Within r²SCAN, rhombohedral F6IrNa (space group R-3) (uniaxial strain ε = +3% along [1-100]) (remark: doubtful: the cells may be in different spin or electronic states, so their differences needn't come from the stated change; without LO-TO splitting) is found to have an ω_max(Γ) of 670 cm^-1.

Ru15InB24 (space group P3m1) was studied in r²SCAN, where its volumetric mass density equals 8.22 g/cm3, its E_hull (compound itself excluded from the hull) equals 111 meV per atom, its E_coh per atom equals 6.36 eV atom⁻¹ and its DOS(EF) equals 0.19 per eV per atom.

Within r2SCAN shifted to the HSE06 gap, trirutile-type Al2O6Te is found to have a lowest photon energy with direct absorption coefficient α_dir ≥ 1 μm⁻¹ of 5.08 eV, a computed excess of the optical onset over the energy gap of 0.85 eV, a lowest photon energy with direct absorption coefficient α_dir ≥ 10 μm⁻¹ of 5.87 eV, an α_direct at λ = 589 nm of 0.00 per μm and an ideal PCE at 0.5 μm absorber thickness (direct transitions only) of 0.0 %.

Within r²SCAN, Ni6Zn5In (space group Immm) is found to have an avg. Bader vol. (Ni) of 12.4 Å^3, an avg. Bader vol. (Zn) of 11.4 Å^3 and an avg. Bader vol. (In) of 14.9 Å^3.

hexagonal aluminium (space group P6/mmm) was studied in SOGGA, where its volume equals 18 Å³ per atom. In experiments on Al (Fm-3m), the volume is 16.60 Å³/atom (diffraction).

trigonal Bi4SSe (space group P-3m1) was studied in r²SCAN, where its computed Eg equals 0.0 eV.

Within r²SCAN, Ce3Ga4Cl (space group I4/mcm) is found to have a gallium 4p occupation number per atom of 2.1, a mean energy of the filled gallium 4p states measured from the Fermi level of -2.36 eV, a chlorine 3p occupation number per atom of 5.1 and a mean energy of the filled chlorine 3p states measured from the Fermi level of -6.86 eV.

orthorhombic CHf3 (space group Immm) was studied in r²SCAN, where its volumetric mass density equals 12.44 g/cm3, its ⟨dNN⟩ equals 2.256 Å, its lattice constant a equals 3.311 Å, its b lattice parameter equals 4.502 Å, its c equals 9.810 Å and its mean Hf-site bond distance (CN = 2) equals 2.258 Å.